First-principles data

Ba₅Si₃ [I4/mcm] was studied in PBE, where its theoretical band gap equals 0.00 eV.

Ba2TiReO6 [Cmcm] was studied in r2SCAN+U, where its theoretical band gap equals 0.64 eV.

Th₃P₄ (thorium(IV) phosphide) [I4̄3d] was studied in r2SCAN, where its theoretical band gap equals 0.53 eV. Measurements on it find a band gap of 0.44 eV (experimental value quoted from Schoenes et al.).

Ba₂Mg₁₅Pd₂ [R3̄m] was studied in r2SCAN, where its theoretical band gap equals 0.00 eV.